Computed values

Calculations on CsF6TlZr in P312 with r²SCAN shifted to the HSE06 gap yield a n(E ⊥ c) at 589 nm of 1.54 and a refractive index at 589 nm for light polarized along c of 1.51.

Calculations on ordered AlP0.8Sb0.2 in Cm with hybrid DFT (HSE06) yield a computed direct band gap of 1.421 eV.

Calculations on CoO5SrTe in C2/c with r²SCAN+U yield a computed VBM–CBM gap of 1.92 eV.

With r²SCAN+rVV10 with HSE06 band edges, we obtain for P-3m1 ZrTe2(0001) on P63mc CdBr2(0001) (remark: this method failed a lab check: a barrier's change between two metals on one substrate) an n-type Schottky barrier of 1.01 eV and a p-type Schottky barrier of 2.88 eV.

Calculations on a H_{i} center in Na2SiO2(OH)2·4H2O in P-1 (under the most favorable growth conditions for the defect) with r²SCAN+rVV10 with HSE06 band edges yield a formation energy (charge +1, Fermi level at VBM) of -2.21 eV and a formation energy (charge -1, Fermi level at VBM) of 6.02 eV.

Calculations on BiScO4 in Cmmm with hybrid DFT (HSE06) yield a computed VBM–CBM gap of 1.80 eV.

With DFT (r2SCAN), we obtain for the (010) surface of Ir3Nb4Rh in Pmmm (terminated by Nb2Ir2 over Nb2RhIr) a work function of 4.54 eV.

Calculations on TlMnNbTe3 in P21/m with r²SCAN+rVV10 yield a mean energy of the filled niobium 4d states measured from the Fermi level of -2.44 eV, a Te 5s electron count per atom (filled states) of 1.8, a mean energy of the filled tellurium 5s states measured from the Fermi level of -11.58 eV, a Te 5p electron count per atom (filled states) of 4.4 and a mean energy of the filled tellurium 5p states measured from the Fermi level of -3.12 eV.

Calculations on LiMn(PO4)(OH) in P-1 with r²SCAN+U yield a Néel transition temperature of 51 K, a mean-field critical temperature of 80 K, a TCW of 56 K, a magnon bandwidth W of 19 meV, a maximum magnon velocity of 1.9 km/s and a minimum spin-wave velocity of 0.92 km/s.

Calculations on Li2CdSiSe3Te in Cm with MACE-MPA-0 (machine-learned potential) (remark: without LO-TO splitting) yield a highest optical phonon frequency at Γ of 380 cm⁻¹.

With r²SCAN+rVV10, we obtain for C14H13CoNO7 in P-1 a computed VBM–CBM gap of 1.23 eV.

With DFT (r2SCAN), we obtain for Cu2S3Ti in C2/m a C44 of 21.9 GPa, a C55 of 37.7 GPa, a C66 of 24.2 GPa, a C15 of 22.2 GPa, a C25 of 14.4 GPa and a C35 of 19.4 GPa.

With GW (G₀W₀@r²SCAN), we obtain for alpha-GeMg2O4 a computed VBM–CBM gap of 6.85 eV. Measurements on GeMg2O4 (spinel, Fd-3m) find an optical gap of 5.1 eV (film, spectroscopic ellipsometry).

Calculations on Hg3Se5TeZn3 in P3m1 with DFT-PBEsol yield a c44 of 15.80 GPa, a Poisson's ratio from the Hill-averaged bulk and shear moduli of 0.350, a longitudinal sound speed in the polycrystalline material of 3.358 km/s, a speed of sound (shear waves, polycrystal) of 1.615 km/s and a θD^el of 181.1 K.

Calculations on Zr3Si in P42/n with DFT (r2SCAN) yield a Zr 4d electron count per atom (filled states) of 3.1, a mean energy of the filled zirconium 4d states measured from the Fermi level of -1.41 eV, a Si 3p electron count per atom (filled states) of 3.1 and a mean energy of the filled silicon 3p states measured from the Fermi level of -2.66 eV.

With rev-vdW-DF2, we obtain for Ta2Te8VW in P3m1 a volume per atom of 26.1 Å^3/atom.

Calculations on Ir4TiZn3 in I4/mmm with DFT (r2SCAN) yield a Ti 3d electron count per atom (filled states) of 2.8, a mean energy of the filled titanium 3d states measured from the Fermi level of -2.85 eV, an Ir 5d electron count per atom (filled states) of 8.3, a mean energy of the filled iridium 5d states measured from the Fermi level of -2.68 eV, a Zn 3d electron count per atom (filled states) of 9.9 and a mean energy of the filled zinc 3d states measured from the Fermi level of -6.95 eV.

With DFT (r2SCAN), we obtain for GaMo4Se8 in Imm2 a Vzz(Ga) of 0.48 ×10²¹ V/m², a η of the EFG at Ga of 0.39, a magnitude of CQ(Ga) of 1.98 MHz and a highest NQR transition frequency for Ga of 1.01 MHz.

With vdW-DF3-opt2, we obtain for Al5C3N in P63mc (+1% strain applied along the [11-20] axis) a volume per atom of 11.6 Å^3/atom. Measurements on unstrained Al5C3N (P63mc) find a volume of 11.22 Å³/atom (diffraction).

With r²SCAN+U, we obtain for calcite-type VBO3 in R-3c (at 300 K) a κL of 32 W/(m·K), a lattice contribution to thermal conductivity in the isotopically pure limit of 32 W/(m·K), a phonon thermal conductivity κph in grains of size 100 nm of 21 W/(m·K), a lattice thermal diffusivity αL of 11 mm²/s, a volumetric heat capacity at constant volume of 2.80 MJ/(m³ K) and a mode-heat-capacity-weighted average anharmonic linewidth as a percentage of frequency of 0.57.

Calculations on ordered Hf0.75Ti0.25Te2 in R-3m with hybrid DFT (HSE06) yield a computed VBM–CBM gap of 0.00 eV.

Calculations on Ge8La4Ni3 in Pmm2 with DFT (r2SCAN) yield an unscreened plasma frequency of 3.66 eV, a root mean square (RMS) electron velocity on the Fermi surface of 5.06 ×10⁵ m/s, a ρ0λ product of 19.7 ×10⁻¹⁶ Ω m², a minimum plasma energy ħω_p of 1.71 eV, a maximum plasma frequency of 4.52 eV and a ρλ along the most favorable axis of 13.0 ×10⁻¹⁶ Ω m².

Calculations on SbTi2Zr in Cmcm with DFT (r2SCAN) yield a Zr 4d electron count per atom (filled states) of 3.3, a mean energy of the filled zirconium 4d states measured from the Fermi level of -2.20 eV, a Ti 3d electron count per atom (filled states) of 3.0, a mean energy of the filled titanium 3d states measured from the Fermi level of -1.36 eV, a Sb 5s electron count per atom (filled states) of 1.5 and a mean energy of the filled antimony 5s states measured from the Fermi level of -10.59 eV.

With r²SCAN+rVV10, we obtain for the (0001) surface of Ag2Br6Cd4I18Mg7 in P312 a surface energy γ of 0.14 J/m2.

Calculations on Ca3SnTe4 in Pm-3m with r²SCAN+rVV10 yield an enthalpy of formation of -1.51 eV/atom.

Calculations on half-Heusler CoHfSb with r²SCANh yield a polycrystalline shear modulus G of 95.9 GPa, a Young's modulus (isotropic average) of 239 GPa, an orientation-averaged Poisson's ratio of 0.248, a c11 of 314 GPa, a c12 of 80.9 GPa and a c13 of 80.9 GPa. Measurements on CoHfSb (F-43m) find a Young's modulus of 192 GPa (half-Heusler, polycrystal, spark plasma sintered, PEM).

With DFT-PBEsol, we obtain for Bi2CaCdK2 in P-4m2 a volume per atom of 35.3 Å^3/atom.

Calculations on Sc3In3GaN7 in R3m (+1% biaxial strain in the (0001) plane) with DFT (r2SCAN) yield a lattice parameter a of 3.240 angstrom, a c of 54.55 angstrom, a calculated density of 6.501 g/cc, a mean NN distance of 2.261 angstrom, a minimum first-shell distance around Ga of 2.200 angstrom and a largest Ga–ligand distance in the first coordination shell of 2.203 angstrom.

With DFT (r2SCAN), we obtain for Ag3Ca2Sn4Zn in P-4m2 a CIELAB lightness of 76, a color coordinate a* of 1, a CIELAB b* of -5 and a metric chroma C*ab of 5.

Calculations on NaGa4N4H in P3m1 with hybrid DFT (HSE06) yield a magnetic moment of 0.00 μB per atom.

With r²SCAN+rVV10, we obtain for rock-salt holmium monosulfide (100) on top of orthorhombic Ag5SbS4(010) a minimum distance across the interface d_min of 2.50 angstrom and a dipole-induced potential shift at the interface of -2.45 eV.

Calculations on monoclinic zirconium trisulfide (001) with a hexagonal Mo2GaC(0001) overlayer with r²SCAN+rVV10 with HSE06 band edges (remark: this method failed a lab check: a barrier's change between two metals on one substrate) yield an n-type Schottky barrier of 0.03 eV and a p-type Schottky barrier of 1.94 eV.